DFT results

With r²SCAN, we obtain for monoclinic HgAu3Cs6 (space group No. 11) a volume of 55.3 Å³/atom.

With r2SCAN+rVV10, we obtain for Im-3m Ta(110)/Pnma LaGaO3(100) a shortest nearest-neighbor distance across the interface of 2.09 angstrom and an interface dipole of 1.85 eV.

With r2SCAN+rVV10, we obtain for triclinic C13H12FNO4 (space group No. 2) a calculated bandgap of 2.86 eV.

Calculations on B8 MgTe with GGA-PBEsol yield a lowest zone-centre optic mode frequency (negative when imaginary) of 93.52 cm^-1, a relative permittivity ε_r (electronic contribution, averaged over directions) of 9.070, a n_∞ (orientational average) of 3.012 and a birefringence Δn (n_e − n_o) of 0.031.

With r2SCAN+rVV10, we obtain for tetragonal PuPbAgCl6 (space group No. 102) an effective mass of conduction electrons within the a–b plane of 14 m_e.

With PBE0@PBE, we obtain for a two-dimensional crystal of HfSSe (bilayer, parallel stacking, Se over S) a calculated bandgap of 2.25 eV.

With r²SCAN, we obtain for a neutral O-site vacancy in triclinic Ta3Bi7O18 (space group No. 1) a total magnetic moment difference (cell with one vacancy minus perfect cell) of 0.00 μB.

With r2SCAN+rVV10, we obtain for orthorhombic ordered PbZr0.5Ti0.5O3 (space group No. 25) (+1.5% (001) biaxial strain, out-of-plane dimension fixed) (remark: doubtful) a reciprocal of the direction-averaged inverse hole effective mass of 0.577 m_e.

Calculations on hexagonal perovskite MgRbH3 (temperature: 300 K) with r²SCAN yield a median mean free path (MFP) of heat-conducting phonons of 90 nm, a median speed of heat-carrying phonons of 2.8 km s⁻¹ and a τ_median of heat-conducting phonons of 32 ps.

With HSE, we obtain for the (100) facet of monoclinic Sn3Mn2O8 (space group No. 12) (Mn-terminated, with 2 O beneath, from the bulk band edges) a surface ionisation energy of 5.69 eV.

With r²SCAN, we obtain for tetragonal Ga2IrRhFe2Ti2 (space group No. 115) a plasma frequency ω_p of 0.38 eV, a Fermi-surface rms average of v_F of 2.04 ×10⁵ m/s, a ρ_0λ product of 803 ×10⁻¹⁶ Ω m², a minimum unscreened plasma frequency of 0.37 eV, a Drude plasma energy (maximum over directions) of 0.38 eV and a product of resistivity and electron mean free path along the most favourable axis of 772 ×10⁻¹⁶ Ω m².

Calculations on monoclinic BaS8 (space group No. 15) with r²SCAN yield an E_form of -0.52 eV/atom.

Calculations on orthorhombic SnScAuS3 (space group No. 62) with r²SCAN yield a formation energy relative to the convex hull of 31 meV per atom, a cohesion energy of 4.35 eV/atom, a mass per unit volume of 5.66 g cm⁻³ and a DFT+SOC formation energy of -1.083 eV/atom.

Calculations on orthorhombic Zr2ScSb (space group No. 63) with r²SCAN yield a Fermi-level DOS projected onto Sc 3d orbitals (per eV per Sc atom) of 1.51, a Fermi-level DOS projected onto Zr 4d orbitals (per eV per Zr atom) of 0.80, a Fermi-level DOS projected onto Sb 5s orbitals (per eV per Sb atom) of 0.012 and a Fermi-level DOS projected onto Sb 5p orbitals (per eV per Sb atom) of 0.10.

With r²SCAN, we obtain for rhombohedral NiBe4O5 (space group No. 160) (remark: the magnetic order is undecided) a max. atomic moment of 1.50 μB, a saturation magnetisation μ_0M_s of 0.31 T and a ferromagnetic stabilization energy relative to the lowest competing magnetic order of 0.0 meV per magnetic atom.

Calculations on trigonal AmFeTeO6 (space group No. 163) with r2SCAN+U yield a minimum Te–O interatomic distance of 1.93 angstrom, a minimum Fe–O interatomic distance of 2.03 angstrom and a minimum Am–O interatomic distance of 2.39 angstrom.

With r2SCAN+rVV10, we obtain for Ba4TiP4 (space group P-43n) a vib. free energy (50 K) of 28 meV per atom, a vib. free energy (100 K) of 22 meV per atom, a vib. free energy (200 K) of -1 meV per atom, a vib. free energy (298 K) of -36 meV per atom, a vib. free energy (600 K) of -184 meV per atom and a vib. free energy (1000 K) of -440 meV per atom.

When unstrained AlCuO2 (P63/mmc) is measured, the volume is 9.99 Å³/atom (diffraction). Calculations on 2H-AlCuO2 (uniaxial strain ε = -4.5% along [1-100]) with r²SCAN yield a volume of 9.6 Å³/atom.

With r²SCAN, we obtain for orthorhombic NiKF5 (space group No. 33) a net magnetization of 0.00 μB per atom.

With r²SCAN, we obtain for rhombohedral ordered Hg0.5Cd0.5Se0.5S0.5 (space group No. 160) a volume of 27.4 Å³/atom.

Calculations on Mg6CoRu3 (space group R32) with r²SCAN yield a shear modulus G of 46 GPa and a modulus of elasticity of 120 GPa.

Calculations on rhombohedral double perovskite OsCrSr2O6 (temperature: 300 K) with r2SCAN+U yield a phonon frequency below which 50% of the heat is carried of 96 cm^-1 and a phonon frequency below which 90% of the heat is carried of 302 cm^-1.

Calculations on Sr4GaSi3 (space group Pmm2) with r²SCAN yield a superconducting Tc (mu* = 0.10) of 0.00 K and a superconducting Tc (mu* = 0.16) of 0.00 K.

With r²SCAN, we obtain for Bi replacing Cu in stannite-type ZnCu2GeS4 (1 of 10 replaced) a substitutional energy of 3.82 eV.